PET-OMat-S (machine-learned potential) run on LaC2 in C2/c, No. 15 finished: bulk modulus = 80 GPa [observed: LaC2 (tetragonal CaC2-type, I4/mmm): bulk modulus = 76.3 GPa (300 K, synchrotron powder XRD in diamond anvil cell)]